With HSE06, we obtain for Sr$_{6}$Au$_{5}$As (space group Immm) a calculated E$_{gap}$ of 0.00 eV.
Calculations on Y$_{3}$Sc$_{3}$ReTe$_{2}$ (space group P$\bar{6}$2m) with r2SCAN yield a calculated E$_{gap}$ of 0.00 eV.
Calculations on C$_{13}$H$_{17}$BrO$_{5}$S (space group P2$_{1}$) with HSE06 yield a calculated E$_{gap}$ of 5.12 eV.
Calculations on MnAlF5 (space group Immm) with HSE06 yield a calculated E$_{gap}$ of 6.03 eV.
Calculations on La$_{2}$LuGa$_{4}$AlO$_{12}$ (space group I4$_{1}$/acd) (start: r²SCAN) with GW (G0W0@r²SCAN) yield a calculated E$_{gap}$ of 5.86 eV.
Calculations on ZrSnO$_{4}$ (space group I4$_{1}$md) with r2SCAN yield a calculated E$_{gap}$ of 3.01 eV.
With HSE06, we obtain for SnGeSi$_{2}$O$_{8}$ (space group Cmm2) a calculated E$_{gap}$ of 4.39 eV.
With HSE06+D3(BJ), we obtain for YLu$_{2}$F$_{3}$Br$_{6}$ (space group C2/m) (+1% uniaxial strain along [001], other dimensions held) a calculated E$_{gap}$ of 4.85 eV.
With HSE06, we obtain for Sr$_{3}$Ti$_{2}$RuO$_{9}$ (space group P$\bar{3}$m1) a calculated E$_{gap}$ of 0.63 eV.
With PBEsol, we obtain for Sc$_{2}$ZrTiAg$_{8}$ (space group I4/mmm) a calculated E$_{gap}$ of 0.00 eV.
Calculations on RhAuCuZn (space group F$\bar{4}$3m) with HSE12s yield a calculated E$_{gap}$ of 0.00 eV.
With r2SCAN, we obtain for BaLaZn3In (space group P3m1) a calculated E$_{gap}$ of 0.00 eV.
Calculations on CrNb$_{4}$S$_{4}$ (space group I4/m) with r2SCAN yield a calculated E$_{gap}$ of 0.00 eV.
With HSE06, we obtain for K$_{2}$PtC$_{2}$ (space group P$\bar{3}$m1) a calculated E$_{gap}$ of 1.65 eV.
With TM, we obtain for RuNiIr (space group I4mm) a calculated E$_{gap}$ of 0.00 eV.
As measured, unstrained CaMoO4 (tetragonal scheelite, I41/a) has a band gap of 4.5 eV (single crystal, optical absorption). Calculations on scheelite-type CaMoO$_{4}$ (+2% biaxial strain in the (001) plane) with SCAN yield a calculated E$_{gap}$ of 3.76 eV.